Simulation summary

formula & space group & system & measured & functional & remark & result \\
\hline
SrMg2Hg6 & Immm & +3.6% biaxial strain in the (001) plane, other dimensions held & - & PBEsol & - & density of states within about 0.2 eV of the Fermi energy 0.385 states/eV per atom; average in-plane stress (tensile positive) 2.603 GPa \\
Al$_{2}$AsP & P$\bar{4}$m2, No. 115 & - & - & r2SCAN & - & calculated E$_{P}$ at the smallest direct gap 0.02 eV \\
triclinic C14H8AgN3O3 & P-1, triclinic & - & - & r²SCAN+rVV10 & - & shear modulus of elasticity 5.7 GPa; Young modulus 15.2 GPa; Poisson's ratio ν 0.33; calculated density 1.96 g/cm³; K 13.8 GPa; universal anisotropic index 7.6 \\
RbScSe$_{2}$ & R3m, No. 160 & - & - & revTPSS & - & conduction-band effective mass 0.77 m_e \\
CuTe$_{2}$O$_{4}$I & Pca2$_{1}$, No. 29 & - & - & r²SCAN+rVV10 & - & shear modulus of elasticity 12 GPa; Young modulus 31 GPa \\
SmCuO$_{2}$ & R$\bar{3}$m, No. 166 & at 600 K & - & r2SCAN & - & κ$_{L}$ 4.8 W/(m K); isotopically pure lattice thermal conductivity 4.9 W/(m K); phonon thermal conductivity κ$_{ph}$ in grains of size 100 nm 3.2 W/(m K); lattice contribution to the thermal diffusivity 2.0 mm²/s; heat capacity at constant volume (C$_{v}$) 2.38 MJ/(m³ K); heat-capacity-weighted relative anharmonic linewidth (% of phonon frequency) 7.1 \\
Li$_{8}$Sm$_{7}$Ge$_{10}$ & Cmmm, No. 65 & - & - & r2SCAN & - & bulk modulus B$_{0}$ 66 GPa \\
Ag$_{2}$Cu$_{2}$TiS$_{4}$ & I$\bar{4}$2m, No. 121 & CB electrons & - & r²SCAN + spin-orbit coupling & - & Seebeck coefficient S at T = 600 K and doping concentration 1e+18 cm⁻³ -766 μV K⁻¹; Seebeck coefficient S at T = 600 K and doping concentration 1e+19 cm⁻³ -568 μV K⁻¹; Seebeck coefficient S at T = 600 K and doping concentration 1e+20 cm⁻³ -371 μV K⁻¹; Seebeck coefficient S at T = 600 K and doping concentration 1e+21 cm⁻³ -188 μV K⁻¹ \\
Au3Ag2 & P4/m & (110) surface, 4.5 Å film & - & PBEsol & - & surface energy per unit area 1.3 J/m2 \\
Ba$_{2}$HfSe$_{2}$S$_{2}$ & I4/mmm, No. 139 & F on the Se site, in the growth that favours it most & - & r²SCAN+rVV10 with HSE06 band edges & - & formation energy at the VBM for charge state +1 -0.98 eV; formation energy at the VBM for charge state 0 0.41 eV \\
vysotskite (PdS) & P42/m & -1.2% uniaxial strain along [100] & unstrained PdS (P42/m): volume 17.08 Å³/atom (diffraction) & r2SCAN & - & V/N 17 Å3/atom \\
sodium zinc phosphate & P2$_{1}$/c, No. 14 & Na on the Zn site & - & HSE06 & further charges may be stable & trap level E$_{t}$ − E$_{v}$ (0/−1) 0.77 eV; trap depth E$_{c}$ − E$_{t}$ (0/−1) 5.10 eV \\